First-principles data

We ran r²SCAN+rVV10 shifted to the HSE06 gap on WMo₃Te₂Se₆ (space group P6̄m2, #187) and found that its RI (long-wavelength limit) is 3.71, its ε_∞ is 13.8, its index of refraction n for 589 nm light is 4.51, its long-wavelength birefringence is 0.782, its birefringence value (Δn) at λ = 589 nm is 1.281 and its absorption threshold for vertical transitions at α = 1 μm⁻¹ is 1.48 eV.
We ran r2SCAN meta-GGA on a self-trapped hole in Ca3AlN3 (space group P21/c) and found that its energy gain of the trapped state over the delocalized state is 0.31 eV, its energy level above the valence band maximum is 0.87 eV, its energy cost of the lattice distortion is 0.56 eV and its hopping barrier is 0.12 eV.
When Cs4Ag2CuCdF12 (space group Pmmm) is calculated with r²SCAN+U+rVV10, the crystal density is 5.68 g/cm³.
We ran r2SCAN meta-GGA on Ti on Zr's site in amorphous ZrSiO4 (mean over sites, Fermi level at the valence band's top, against ω-Ti and ω-Zr) (remark: the same calculation in HSE06 failed its lab check; a learned potential made the glass) and found that its defect formation enthalpy in charge state +1 is 1.20 eV, its defect formation enthalpy in charge state 0 is 1.26 eV, its defect formation enthalpy in charge state -1 is 5.10 eV and its defect formation enthalpy in charge state -2 is 9.56 eV.
We ran r2SCAN meta-GGA on La6NiRhIr2 (space group R3) and found that its absorptive part of the interband relative permittivity at 0.5 eV is 53, its absorptive part of the interband relative permittivity at 0.75 eV is 38, its absorptive part of the interband relative permittivity at 1 eV is 35, its absorptive part of the interband relative permittivity at 1.25 eV is 28, its absorptive part of the interband relative permittivity at 1.5 eV is 21 and its absorptive part of the interband relative permittivity at 2 eV is 16.
When Y3Ir2Zn (space group P4/mmm) is calculated with MACE-MPA-0 (machine-learned potential), the frequency of the lowest Γ-point optical mode (negative values denote imaginary frequencies) is 63.84 cm⁻¹.
We ran r2SCAN meta-GGA on La2Rh2Al (space group Immm) and found that its CIE L* is 74, its CIELAB a* is 2, its yellowness (b*) is -2 and its CIELAB chroma is 3.
When melt-quenched amorphous Al₀.₆₉B₀.₂₃Si₀.₀₈O₁.₅₄ is calculated with r²SCAN+rVV10 (remark: a learned potential made the glass), the mass per unit volume is 2.870 g/cm³, the E is 124.566 GPa, the average cation coordination number is 4.230, the bond length (mean) is 1.723 Å and the formation energy relative to the pure elements is -3.023 eV per atom.
We ran r2SCAN meta-GGA on Sr2PtAu3Zn4 (space group P-4m2) and found that its hyperbolic window width is 0.00 eV and its interband ε_2 averaged over 800–2500 nm is 40.
We ran DD-RSH-CAM on ScInN2 (space group R-3m) (at 9 GPa) and found that its calculated energy gap is 3.36 eV.
When PS₂F (space group Pnna, #52) is calculated with r²SCAN+rVV10, the band-gap shift per unit pressure is -116 meV/GPa, the calculated change in band gap per unit volumetric strain is 1.39 eV, the calculated V(∂E_g^dir/∂V) is 1.43 eV and the modulus of hydrostatic compression is 12.0 GPa.
We ran r2SCAN meta-GGA on Zr₆WIr₅ (space group Immm, #71) and found that its N_4d(E_F) of Zr in states/(eV·Zr atom) is 0.66, its N_5d(E_F) of W in states/(eV·W atom) is 0.40 and its N_5d(E_F) of Ir in states/(eV·Ir atom) is 0.90.
We ran r²SCAN+rVV10 on KBi (space group P2₁/c, #14) and found that its n-type DOS effective mass is 0.93 m₀, its conduction band effective density of states N_c at room temperature is 2.3e+19 cm^-3, its CB1–CB2 separation is 0.01 eV, its hole effective mass is 2.3 m₀, its valence band DOS mass is 3.8 m₀ and its effective density of states for holes at room temperature is 1.8e+20 cm^-3.
We ran Eliashberg theory (on r²SCAN's linear response, with PBEsol's spin-orbit correction) on PdBi₂ (space group I4/mcm, #140) (spin-orbit: if heavy) and found that its clean-limit coherence length (r2SCAN, with any SOC correction) is 81 nm, its r2SCAN pairing gap variation over the Fermi surface, with spin-orbit correction if any is 37 % and its λ × mean-squared phonon energy from r2SCAN (SOC correction included, if any) is 52 meV².
When Tl2ZnSiSe4 (space group I-42m) is calculated with r²SCAN+rVV10, the electron effective mass m* is 0.33 m₀.
When CsPbI₂Br (space group Pnma, #62) is calculated with revTPSS, the V/N is 46.4 Å³/atom. As measured, CsPbI2Br (P21/m) has a volume of 48.16 Å³/atom (295 K, diffraction).
We ran r2SCAN meta-GGA on Y2MnCoSi2C (space group Cm) and found that its volume scaling exponent of the magnetic moment is 4.08 and its modulus of hydrostatic compression is 112 GPa.
When Na₂CdIrCl₈ (space group P2/m, #10) is calculated with r²SCAN+rVV10, the main component V_zz of the EFG tensor at Na is 0.68 ×10²¹ V/m², the quadrupole asymmetry parameter for sodium is 0.56, the Na quadrupolar coupling constant C_Q (absolute value) is 1.70 MHz, the maximum sodium nuclear quadrupole resonance (NQR) frequency is 0.893 MHz, the main component V_zz of the EFG tensor at Cd is -17.4 ×10²¹ V/m² and the quadrupole asymmetry parameter for cadmium is 0.57.
When Ga₂AlBAs₄ (space group R3m, #160) is calculated with r²SCAN0+SOC, the V/N is 20.2 Å³/atom.
When K₃ScH₂F₄ (space group C2/m, #12) is calculated with r²SCAN+rVV10 (remark: doubtful), the hole eff. mass (directional harmonic avg.) is 1.963 m₀.
We ran r2SCAN meta-GGA on Ag2CuSn (space group F-43m) and found that its mean Bader atomic volume of silver is 17.5 Å^3, its mean Bader atomic volume of copper is 14.3 Å^3 and its mean Bader atomic volume of tin is 20.4 Å^3.
When DyWO4Br (space group P-1) is calculated with r2SCAN meta-GGA, the low-frequency dielectric constant is 9.5.
When C₁₇H₁₆O₃ (space group P1̄, #2) is calculated with r²SCAN+rVV10, the energy above hull (E_hull) is 216 meV atom⁻¹, the crystal binding energy relative to isolated atoms is 5.06 eV per atom and the crystal density is 1.36 g/cm³.
When Mo₂B(001)/Cu(100), fit 3 is calculated with r²SCAN+rVV10, the W_sep is 3.92 J m⁻², the d_min (film–substrate) is 2.00 Å and the Φ(film) − Φ(substrate) is 0.547 eV.